Computed values

| Compound | Space group | Case | Method | Remark | Result | experimental value |
|---|---|---|---|---|---|---|
| YCrO3 (yttrium orthochromite) | #167 | - | PBEsol+SOC | not the ground state | computed band gap 0.7 eV | - |
| Cs2NaGeSb2 | #72 | - | r2SCAN+rVV10 | - | occupied Sb 5s band center relative to the Fermi level -8.87 eV; number of 5p electrons per antimony atom in filled states 4.1; occupied Sb 5p band center relative to the Fermi level -2.03 eV | - |
| Ti5MoMn6 | #71 | - | r2SCAN meta-GGA | - | mean density of states in a window of roughly ±0.4 eV centred on EF 0.950 states/eV per atom; G_VRH 87.30 GPa; Hill Young's modulus EH 230.0 GPa; Poisson's ratio (Hill) 0.317; longitudinal sound velocity vl (polycrystalline) 6.779 km/s; polycrystalline shear wave velocity 3.508 km/s | - |
| SbSe2 | C2/m | - | RPA on RPBE's orbitals, for r2SCAN+rVV10's lowest face | - | RPA surface energy 0.20 J/m² | - |
| Ca3V2O8 (tricalcium divanadate) | #5 | - | AM05 | - | harmonic mean of the directional hole effective masses 2.259 m_0 | - |
| YAcO2Se | #99 | - | r2SCAN meta-GGA | - | convex hull distance ΔE_hull 18 meV per atom; atomisation energy per atom 6.55 eV atom⁻¹; density ρ 6.26 g/cc; E_form (SOC) -3.372 eV atom⁻¹ | - |
| Ba2ZnSi2S7 | C2/c | - | r2SCAN+rVV10 | - | first moment of the normalized barium partial phonon density of states 80 1/cm; first moment of the normalized zinc partial phonon density of states 152 1/cm; first moment of the normalized silicon partial phonon density of states 392 1/cm; first moment of the normalized sulfur partial phonon density of states 244 1/cm | - |
| HfZrSSe3 | P1 | - | PET-OMat-S+D3(BJ) (machine-learned potential) | - | volume per atom 24 Å³ per atom | - |
| AgAu2Bi | #123 | - | r2SCAN meta-GGA | - | ħω_p 6.30 eV; vF,rms 9.30 ×10⁵ m/s; product of electrical resistivity ρ and carrier mean free path λ 12.1 ×10⁻¹⁶ Ω m²; lowest plasma frequency ωp 5.83 eV; largest principal plasma frequency 6.52 eV; ρ × λ (best axis) 11.3 ×10⁻¹⁶ Ω m² | - |
| I41/amd Mo2N(101) on P212121 BaSiO3(001) | - | - | r2SCAN+rVV10 | this method failed a lab check: work of separation | work of separation (WoS) 1.45 J/m² | - |
| Zn5Se4Te | #71 | - | PET-OMat-S (machine-learned potential) | without LO-TO splitting | highest-frequency Γ mode without LO–TO splitting 162 1/cm | - |
| YNi6Ge4 | #187 | - | r2SCAN meta-GGA | - | rigidity modulus 60.3 GPa; Young modulus 161 GPa; Poisson's ratio 0.34; density ρ 8.21 g/cc; bulk modulus of elasticity 164 GPa; elastic anisotropy index Aᵁ 0.10 | - |
| perovskite KMgF3 | Pm-3m | - | LAK | without LO-TO splitting | highest-frequency Γ mode without LO–TO splitting 492 1/cm | highest zone-centre phonon = 456.7 cm⁻¹ (single crystal, infrared reflectivity at room temperature) |
| C6H6CuN5 | #59 | - | r2SCAN + spin-orbit coupling | - | valence-band spin splitting 0.00 meV; α (VB spin splitting) 0.00 eV Å; spin splitting of the conduction band 0.00 meV; CB spin-splitting coefficient α 0.00 eV Å | - |
| Pb2ZrTiO6 | Amm2 | - | r2SCAN meta-GGA | - | volume per atom 14 Å³ per atom | - |
| Ba2ZnSe3 | Pnma | - | r2SCAN+rVV10 | - | convex hull distance ΔE_hull 0.0 meV per atom; atomisation energy per atom 4.26 eV atom⁻¹; density ρ 5.42 g/cc | - |
| GdFe(CN)6·4H2O | #63 | - | r2SCAN+rVV10 | - | first moment of the normalized gadolinium partial phonon density of states 131 1/cm; first moment of the normalized iron partial phonon density of states 339 1/cm; first moment of the normalized carbon partial phonon density of states 713 1/cm; first moment of the normalized oxygen partial phonon density of states 372 1/cm; first moment of the normalized nitrogen partial phonon density of states 544 1/cm; first moment of the normalized hydrogen partial phonon density of states 1660 1/cm | - |
| PrP5 (praseodymium pentaphosphide) | #11 | at 300 K | r2SCAN meta-GGA | - | phonon thermal conductivity along the a axis 4.6 W/m·K; lattice thermal conductivity along the b axis 7.7 W/m·K; lattice thermal conductivity κl in the c direction 6.7 W/m·K | - |
| InF | P4/nmm | - | r2SCAN+rVV10 | - | rigidity modulus 16.2 GPa; Young modulus 38.2 GPa; Poisson's ratio 0.18; density ρ 6.03 g/cc; bulk modulus of elasticity 19.1 GPa; elastic anisotropy index Aᵁ 3.5 | - |
| KNbOCl4 | #5 | - | r2SCAN+rVV10 | - | number of 3p electrons per chlorine atom in filled states 5.4; centroid of the occupied Cl 3p PDOS (E_VBM = 0) -1.25 eV | - |
| In2Al2P3Sb | R3m | - | HSE06 hybrid DFT | without LO-TO splitting | highest-frequency Γ mode without LO–TO splitting 441 1/cm | - |
| Mo2NiB2 | Immm | - | r2SCAN meta-GGA | - | energy below which phonons contribute half of the electrical resistivity at 77 K 24 meV | - |
| antifluorite rubidium(I) oxide | - | - | HSE06+D3 | - | computed lowest direct bandgap 3.73 eV | - |
| Cd(CH4N2S)2(SCN)2·2H2O | #2 | O vacancy (V(O)) | r2SCAN+rVV10 with HSE06 band edges | further charges may be stable | (0/2+) level relative to the valence band maximum 0.63 eV; (0/2+) level's depth below the conduction band minimum 4.10 eV | - |